Computed values

formula; space group; experiment; theory; bulk elastic modulus [GPa]
tetragonal BaWO4; -; bulk modulus 52 GPa (scheelite, 300 K, powder x-ray diffraction under pressure); DFT-PBE; 55
BaZn2(AsO4)2; No. 148; -; DFT-r2SCAN; 67
Ba2Pb2As2O; No. 139; -; MACE-MPA-0 (machine-learned potential); 39
Ti4SnP2S; No. 187; -; DFT-r2SCAN; 122
Na3AuO; No. 221; -; SevenNet-0 (machine-learned potential); 33
Ni2FeV3(PO4)6; No. 1; -; r²SCAN+U; 150
CsRb3Gd4Se8; R-3m; -; MACE-MPA-0 (machine-learned potential); 34
Cu2NiAl; No. 123; -; DFT-r2SCAN; 169
Tl2Ni(SO4)2·6H2O; No. 14; -; r²SCAN+U; 30
Sc4PdNi2Cu; No. 166; -; MACE-MPA-0 (machine-learned potential); 98
TlFeBr3; No. 62; -; r²SCAN+U+rVV10; 28
AgFe2V3O12; No. 2; -; r²SCAN+U; 76
Ta2WMoP4; No. 187; -; DFT-PBEsol; 230
VWRhIr; I-4m2; -; DFT-r2SCAN; 308
In6AlGaPtO8; F-43m; -; DFT-r2SCAN; 146
Ba2SmInTe5; No. 36; -; r²SCAN+rVV10; 33
NbRhSi; Pnma; -; DFT-r2SCAN; 239
C4H4MnN8O2; No. 14; -; r²SCAN+rVV10; 26
Mn2SiB2; No. 65; -; DFT-r2SCAN; 176
C3H3NO2S2; No. 14; -; r²SCAN+rVV10; 17
NiSc2TiO6; No. 146; -; r²SCAN+U; 188
LaSbSiO6; No. 149; -; DFT-r2SCAN; 165
Lu2N; R-3m; -; PET-OMat-S (machine-learned potential); 82
Zn3BeTe4; No. 156; -; r²SCAN+rVV10; 54